According to HSE, indium monotelluride [P$\bar{3}$m1] has a theoretical E$_{g}$ of 0.8 eV. Experimentally, InTe (tetragonal TlSe-type, I4/mcm) has a band gap of 0.4 eV (77 K, scanning tunnelling spectroscopy).